First-principles data

Crystal & Symmetry & Case & experiment & Theory & Remark & Result \\
\hline
Ti$_{3}$ScSb$_{4}$ & R3 & - & - & r2SCAN+rVV10 & the magnetic order is undecided & net spin moment 0.00 μB/atom \\
MgBa$_{2}$As$_{2}$ & Ibam & - & - & r2SCAN+rVV10 & - & nearest-neighbour Mg–As distance 2.68 Å; nearest-neighbour Ba–As distance 3.33 Å \\
Y2InSi2 & P4/mbm & - & - & r2SCAN & - & wavelength at the reflectance minimum 520 nm; reflectance R(λ$_{dip}$) 50 % \\
BiYO$_{2}$Se & Cmcm & - & - & rev-vdW-DF2 & - & calculated band gap E$_{g}$ 1.44 eV \\
Nb$_{2}$Zn$_{2}$Se$_{5}$ & C2/m & - & - & r2SCAN+rVV10 & - & net spin moment 0.00 μB/atom \\
Na$_{8}$As$_{2}$Te & Immm & - & - & r2SCAN+rVV10 & - & As 4s PDOS per atom integrated over occupied states 1.8; centroid of the occupied As 4s PDOS (E$_{VBM}$ = 0) -9.08 eV; As 4p PDOS per atom integrated over occupied states 4.8; centroid of the occupied As 4p PDOS (E$_{VBM}$ = 0) -0.92 eV; Te 5s PDOS per atom integrated over occupied states 1.8; centroid of the occupied Te 5s PDOS (E$_{VBM}$ = 0) -10.96 eV \\
sinoite (Si$_{2}$N$_{2}$O) & - & N-site C adjacent to H at an interstitial site & - & PBE0 & C_N–H_i(-2) is lower with its parts further apart & (0/2-) thermodynamic transition level above the valence band edge 5.92 eV \\
Ag2Cr3Hf4Si3O24 & Pnc2 & - & - & r2SCAN, of the electrons alone, at long wavelengths & - & n$_{max}$ − n$_{min}$ 0.121; optical refractive index 1.892 \\
Ca$_{5}$Ge$_{3}$H & I4/mcm & - & - & r2SCAN & - & percent expansion of the a axis for 1% volume expansion 0.30; percent expansion of the c axis for 1% volume expansion 0.41 \\
BeZnSe$_{2}$ & I$\bar{4}$2d & - & - & r2SCAN shifted to the HSE06 gap & - & n(0) 2.42; high-frequency relative permittivity 5.85; refractive index at 589 nm 2.53; optical anisotropy Δn in the long-wavelength limit 0.030; birefringence (λ = 589 nm) 0.035; Abbe no. 18 \\
AgLa$_{2}$F$_{8}$ & C2/m & - & - & r2SCAN shifted to the HSE06 gap & - & direct optical absorption onset E$_{onset}$ at 1 μm⁻¹ 3.18 eV; calculated onset–gap separation (E$_{onset}$ − E$_{gap}$) 0.13 eV; direct optical absorption onset E$_{onset}$ at 10 μm⁻¹ 3.18 eV; direct contribution to the absorption coefficient at 589 nm 0.00 per μm; ideal PCE at 0.5 μm absorber thickness (direct transitions only) 0.4 % \\
Sr5Si3 & I4/mcm & - & - & r2SCAN & - & unscreened plasma frequency 1.41 eV; Fermi-surface rms average of v$_{F}$ 2.84 ×10⁵ m/s; ρλ 73.1 ×10⁻¹⁶ Ω m²; lowest free-carrier plasma energy 0.61 eV; plasma frequency along the direction where it is highest 1.67 eV; ρλ product along the best axis 51.2 ×10⁻¹⁶ Ω m² \\
Ga$_{3}$Mn$_{3}$C & Pbcm & - & - & PBEsol & - & mass density 7.92 g cm⁻³; energy above the convex hull of competing phases 110 meV per atom; N(E$_{F}$) 0.52 per eV per atom \\
MAX-phase Zr$_{2}$InN(0001)/α-Ta(110) interface & - & - & - & r2SCAN+rVV10 & - & work per unit area to separate the interface into two free surfaces 4.52 J m-2; shortest distance across the interface 2.80 Å; Φ(Zr$_{2}$InN) − Φ(Ta) -0.410 eV \\
Sb$_{7}$O$_{6}$F$_{3}$ & R3m & - & - & G0W0 from r2SCAN (with r2SCAN's spin-orbit coupling added) & - & calculated lowest direct energy gap at the G0W0 level including spin–orbit interaction 3.43 eV; calculated E$_{g}$,dir − E$_{g}$ (G0W0+SOC) 0.05 eV \\
MgCaSbCl & R$\bar{3}$m & - & - & rVV10 & - & calculated band gap E$_{g}$ 1.46 eV \\
Pd$_{9}$TaZr$_{2}$ & P4/mmm & - & - & r2SCAN & - & zirconium 4d density of states at the Fermi energy per eV per zirconium atom 0.83; tantalum 5d density of states at the Fermi energy per eV per tantalum atom 2.76; palladium 4d density of states at the Fermi energy per eV per palladium atom 0.18 \\
ScIr/4H-SiC(000$\bar{1}$) & - & - & - & r2SCAN with HSE06 band edges & this method failed its lab check & Schottky barrier height for electrons 1.48 eV; Schottky barrier height for holes 1.66 eV \\
Na$_{2}$KRbTe$_{2}$ & P4mm & - & - & r2SCAN+rVV10 shifted to the HSE06 gap & - & real part of the refractive index at 589 nm with the electric field perpendicular to c 2.16; c-axis refractive index at 589 nm 2.19 \\
Pd2Pt9Sb & P4/mmm & - & - & r2SCAN & - & shear modulus 44.8 GPa; modulus of elasticity in tension 126 GPa; Poisson's ratio (μ) 0.41; mass density 18.5 g cm⁻³; modulus of hydrostatic compression 234 GPa; universal anisotropy 0.53 \\
MgLa$_{2}$O$_{4}$ & I4/mmm & - & - & r2SCAN & - & ratio of bulk to shear moduli (K/G) 1.72; longitudinal elastic wave velocity (v$_{l}$) 6.42 km/s; transverse sound velocity 3.68 km/s; average speed of sound 4.09 km/s; Debye temp. 510 K; κ$_{L}$,min 1.3 W/m·K \\
SnPb$_{2}$Cs$_{3}$Cl$_{9}$ & P$\bar{3}$m1 & - & - & r2SCAN+rVV10 & - & volume per atom 35.0 A^3/atom \\
DyKCs$_{2}$Cl$_{6}$ & Fm$\bar{3}$m & - & - & r2SCAN+rVV10 & 4f levels left out & energy above the convex hull 10 meV per atom; mass density 3.33 g cm⁻³ \\
α-GeSe & - & ε_[010] = +1%, uniaxial & unstrained GeSe (Pnma): volume 22.91 Å³/atom (diffraction) & LDA & - & volume per atom 21.8 A^3/atom \\